{"formula": "tetragonal CuRuFeMnTi2", "sg": "P4/nmm, no. 129", "xc": "r2SCAN meta-GGA", "mean atomic volume [Å³/atom]": 13.6}
{"formula": "orthorhombic Ru2GdCP", "sg": "Cmcm, no. 63", "xc": "r2SCAN meta-GGA", "mean atomic volume [Å³/atom]": 14.7}
{"formula": "monoclinic C4H6S4", "sg": "P21/c, no. 14", "xc": "r2SCAN+D3(BJ)", "mean atomic volume [Å³/atom]": 12.6, "lab value": "volume 13.47 Å³/atom (293 K, diffraction)"}
{"formula": "triclinic C3H5N9", "sg": "P-1, no. 2", "case": "pressure: 3 GPa", "xc": "rVV10", "mean atomic volume [Å³/atom]": 8.5, "lab value": "C3H5N9 (P-1) at ambient pressure: volume 9.92 Å³/atom (150 K, diffraction)"}
{"formula": "rhombohedral ZrMgO3", "sg": "R-3c, no. 167", "xc": "TM", "mean atomic volume [Å³/atom]": 12.1}
{"formula": "hexagonal AsSeBr", "sg": "P63mc, no. 186", "xc": "rev-vdW-DF2", "mean atomic volume [Å³/atom]": 25.9}
{"formula": "tetragonal SnIrCoTi", "sg": "I-4m2, no. 119", "xc": "SevenNet-0 (machine-learned potential)", "remark": "doubtful: it relaxed to a cell whose proportions differ from the given one's by over 8%", "mean atomic volume [Å³/atom]": 15.3}
{"formula": "tetragonal MgYCa", "sg": "I4mm, no. 107", "xc": "r2SCAN meta-GGA", "mean atomic volume [Å³/atom]": 32.3}
{"formula": "rhombohedral Sn2Sb3", "sg": "R-3m, no. 166", "xc": "r2SCAN+rVV10", "mean atomic volume [Å³/atom]": 28.6}
{"formula": "orthorhombic WRh2O6", "sg": "Pnma, no. 62", "xc": "r2SCANh", "mean atomic volume [Å³/atom]": 11.7}
{"formula": "tetragonal Ga9In2Ag", "sg": "P4/mmm, no. 123", "xc": "r2SCAN meta-GGA", "mean atomic volume [Å³/atom]": 19.7}
{"formula": "tetragonal RuMg3Sc4", "sg": "P4/mmm, no. 123", "xc": "r2SCAN meta-GGA", "mean atomic volume [Å³/atom]": 21.8}
{"formula": "rhombohedral Zn3RbCs2H9", "sg": "R-3m, no. 166", "xc": "HSE06 hybrid DFT", "mean atomic volume [Å³/atom]": 14.6}
{"formula": "orthorhombic HfO2", "sg": "Pbcn, no. 60", "case": "-0.75% axial strain in the [001] direction", "xc": "HSE06 hybrid DFT", "mean atomic volume [Å³/atom]": 12.0, "lab value": "unstrained HfO2 (P21/c): volume 11.53 Å³/atom (diffraction)"}
{"formula": "cubic CdCaO2", "sg": "Fd-3m, no. 227", "xc": "r2SCAN+rVV10", "mean atomic volume [Å³/atom]": 13.2}
{"formula": "Rh2SiSe5", "sg": "P-1", "xc": "r2SCAN+rVV10", "mean atomic volume [Å³/atom]": 20.4}
{"formula": "rhombohedral YLiS2", "sg": "R-3m, no. 166", "xc": "r2SCAN meta-GGA", "mean atomic volume [Å³/atom]": 20.4}
{"formula": "orthorhombic VZnS3", "sg": "C2221, no. 20", "xc": "r2SCAN+rVV10", "mean atomic volume [Å³/atom]": 20.4}
{"formula": "monoclinic SnS2O6", "sg": "P21/c, no. 14", "xc": "r2SCAN meta-GGA", "mean atomic volume [Å³/atom]": 14.3}
{"formula": "tetragonal TlRu2Y3", "sg": "P4/mmm, no. 123", "xc": "r2SCAN meta-GGA", "mean atomic volume [Å³/atom]": 22.1}
{"formula": "CsCl-type LuPd", "sg": "Pm-3m", "xc": "r2SCAN+D4", "mean atomic volume [Å³/atom]": 19.8, "lab value": "volume 20.04 Å³/atom (diffraction)"}
{"formula": "tetragonal AgAuScY", "sg": "P4mm, no. 99", "xc": "DFT (PBEsol)", "mean atomic volume [Å³/atom]": 20.8}
{"formula": "monoclinic AgLiP2S6", "sg": "C2/m, no. 12", "xc": "r2SCAN+rVV10", "mean atomic volume [Å³/atom]": 20.7}
{"formula": "orthorhombic ZrGeO4", "sg": "Cmmm, no. 65", "xc": "SG4", "mean atomic volume [Å³/atom]": 11.1, "lab value": "ZrGeO4 (I41/a): volume 10.41 Å³/atom (diffraction)"}
{"formula": "monoclinic IrSnTe", "sg": "P21/c, no. 14", "xc": "r2SCAN meta-GGA", "mean atomic volume [Å³/atom]": 22.7}
{"formula": "Na2Ni(SeO4)2·2H2O", "sg": "P-1", "xc": "r2SCAN+U", "mean atomic volume [Å³/atom]": 10.6}
{"formula": "RbYTe4", "sg": "P4/nbm", "xc": "r2SCAN+rVV10", "mean atomic volume [Å³/atom]": 35.0}
{"formula": "cubic SnCuAgTi", "sg": "F-43m, no. 216", "xc": "DFT-LDA", "mean atomic volume [Å³/atom]": 15.9}
{"formula": "cubic Cu3Zr3O", "sg": "Fd-3m, no. 227", "xc": "r2SCAN meta-GGA", "mean atomic volume [Å³/atom]": 14.8}
{"formula": "orthorhombic Sb2O5", "sg": "Fdd2, no. 43", "case": "+1% biaxial strain parallel to (001)", "xc": "DFT (PBEsol)", "mean atomic volume [Å³/atom]": 14.4, "lab value": "unstrained Sb2O5 (C2/c): volume 11.37 Å³/atom (diffraction)"}
{"formula": "tetragonal SnGeSi4", "sg": "I-4m2, no. 119", "xc": "DFT-LDA", "mean atomic volume [Å³/atom]": 22.1}
{"formula": "Ca2PdPtH6", "sg": "Fm-3m", "xc": "r2SCAN meta-GGA", "mean atomic volume [Å³/atom]": 10.2}